Nitrogen (N)
Ionization energy: 1402 kJ/mol

Oxygen (O)
Ionization energy: 1314 kJ/mol

Fluorine (F)
Ionization energy: 1681 kJ/mol

Neon (Ne)
Ionization energy: 2081 kJ/mol

Sodium (Na)
Ionization energy: 496 kJ/mol

Magnesium (Mg)
Ionization energy: 738 kJ/mol

Aluminum (Al)
Ionization energy: 578 kJ/mol

Silicon (Si)
Ionization energy: 787 kJ/mol

Phosphorus (P)
Ionization energy: 1012 kJ/mol

Sulfur (S)
Ionization energy: 1000 kJ/mol